First-principles data

BEEF-vdW gives Ag₂GeSSe₂ (Cmc2₁) an onset of the high-absorption region (α ≥ 10/μm) of 1.237 eV, a power reflection coefficient at 589 nm of 29.46 %, a refractive index at a wavelength of 589 nm of 2.944, an Im(ñ) at 589 nm of 1.068, a refractive index at a wavelength of 193 nm of 2.010 and an Im(ñ) at 193 nm of 1.588.
MACE-MPA-0 (machine-learned potential) gives CaLaPdAg (F-43m) a softest optical mode frequency at q = 0 (negative if unstable) of 38.18 1/cm.
r²SCAN+U shifted to the HSE06 gap predicts that CsCoCl3·2H2O (Pcca) has a refractive index along the a axis at 589 nm of 1.71, a n (E ∥ b, λ = 589 nm) of 1.64 and a nc(589 nm) of 1.67.
r²SCAN gives NiPt (R-3m) (remark: without LO-TO splitting) a highest Γ-point phonon frequency of 232 1/cm.
r²SCAN gives Mg₃Cr₂F₁₂ (P-42₁m) a shear modulus of 42 GPa and a tensile modulus of 107 GPa.
r²SCAN gives Ca₂YNi₆Zn₉ (P6/mmm) a calculated VBM–CBM gap of 0.0 eV.
r²SCAN predicts that Ge(SeO₃)₂ (Pa-3) has a nearest-neighbour Se–O distance of 1.71 angstrom and a nearest-neighbour Ge–O distance of 1.89 angstrom.
r²SCAN+rVV10 gives K3LuAs2 (Ibam) an E_hull of 13 meV/atom, an E_coh per atom of 3.12 eV per atom and a density of 3.52 g/cm³.
r²SCAN+U gives BaV₄O₉ (P4/n) a cell volume per atom of 15 A^3/atom. When BaV4O9 (P2/c) is measured, the volume is 11.75 Å³/atom (293 K, diffraction).
HSE predicts that La₅CoSn (P4/mmm) ((001) biaxial strain, ε = -3.6%) (remark: doubtful) has a mean density of states in a window of roughly ±0.2 eV centred on EF of 0.778 states/eV per atom.
r²SCAN predicts that MnFe₂Rh₃ (P4/mmm) has a color coordinate L* of 82, an a* value of -2, a CIELAB b* of 2 and a C* of 3.
GW (G0W0@r²SCAN) predicts that NaNCO (Cmcm) has a calculated VBM–CBM gap of 8.2 eV.